Simulation summary

Calculations on ZrPd4As2 [P42/mnm] with r2SCAN yield an unscreened Drude plasma energy of 3.75 eV, a smallest principal value of unscreened ħω_p of 3.47 eV, a lowest bulk plasmon energy of 16.70 eV, a plasmonic quality factor −ε_1/ε_2 at 633 nm of 0.20, a solar absorptivity of the opaque material of 42 % and a visible transmittance T_vis at a film thickness of 10 nm of 31 %.
With PET-OMat-S (machine-learned potential), we obtain for Mn3B2 [P4/mbm] an arithmetic mean of the Voigt and Reuss shear moduli of 156.5 GPa, an E_VRH of 381.5 GPa, a C11 of 412.7 GPa, a C12 of 107.8 GPa, a C13 of 160.7 GPa and a C33 of 355.2 GPa.
With r2SCAN, we obtain for Ir15In3Sn4B8 [P-62m] a magnetic moment per atom of 0.0 μB/atom.
With r2SCAN, we obtain for tetragonal SrPt2ZnGa [#119] a Fermi-level density of states g(E_F) in the presence of SOC of 0.42 per eV per atom.
With r2SCAN, we obtain for VCoGe [I4mm] (remark: without LO-TO splitting) a highest optical phonon frequency at Γ of 301 cm-1.
Calculations on tetragonal Tl2ZnSnS4 [#121] with r2SCAN+rVV10 yield a Sn-site V_zz of -5.32 ×10²¹ V/m², an EFG asymmetry (Sn) of 0.00, a S-site V_zz of 11.4 ×10²¹ V/m², an EFG asymmetry (S) of 0.37, an unsigned quadrupole coupling constant (QCC) of S of 19.0 MHz and a highest nuclear quadrupole resonance frequency of sulfur of 9.74 MHz.
Calculations on rhombohedral Ir2O3 [#167] with MACE-MPA-0 (machine-learned potential) yield a softest optical mode frequency at q = 0 (negative if unstable) of 108.0 cm-1.
Calculations on monoclinic TiSn(PO4)2 [#11] with r2SCAN yield a stiffness coefficient c46 of 1.8 GPa.
Calculations on Nb5Ge3B [P63/mcm] with r2SCAN yield a real part of the dielectric function at 633 nm of 0.75 and an absorptive part ε_2 of the complex permittivity for 633 nm light of 22.
Calculations on monoclinic RbK2MnCl6 [#14] with r2SCAN+U+rVV10 yield an average Bader volume of Rb of 27.8 Å3, an average Bader volume of K of 21.4 Å3, an average Bader volume of Mn of 9.6 Å3 and an average Bader volume of Cl of 33.6 Å3.
With vdW-DF2, we obtain for 2H-MoSe2 a C33 of 36.1 GPa, a C44 of 6.8 GPa and a C66 of 47.8 GPa. As measured, MoSe2 (P63/mmc) has a C33 of 54.9 GPa (femtosecond pump-probe), a C44 of 18.8 GPa (single crystal, micro-Brillouin light scattering) and a C66 of 71 GPa (single crystal, micro-Brillouin light scattering).
Calculations on orthorhombic CaIn2O4 [#63] with r2SCAN yield an average QTAIM charge of Ca of 1.59 e, an average QTAIM charge of In of 1.91 e and an average QTAIM charge of O of -1.35 e.
Calculations on monoclinic Na2YOsO6 [#14] with r2SCAN yield a shortest Os–O bond length of 1.87 angstrom, a shortest Y–O bond length of 2.22 angstrom and a shortest Na–O bond length of 2.38 angstrom.
With r2SCAN, we obtain for NiSiAsP2 [Cm] a formation energy per atom of -0.2 eV atom⁻¹.
Calculations on a vacancy on the Ge sublattice (VGe) in monoclinic Cu2CdGeSe3S [#8] with r2SCAN with HSE06 band edges yield an emission FWHM at room temperature for electron capture in charge state +2 of 0.25 eV.
With r2SCAN, we obtain for CaAgAs [Pnma] a phonon free energy at 50 K of 24 meV per atom, a phonon free energy at 100 K of 18 meV per atom, a phonon free energy at 200 K of -5 meV per atom, a phonon free energy at 298 K of -41 meV per atom, a phonon free energy at 600 K of -193 meV per atom and a phonon free energy at 1000 K of -454 meV per atom.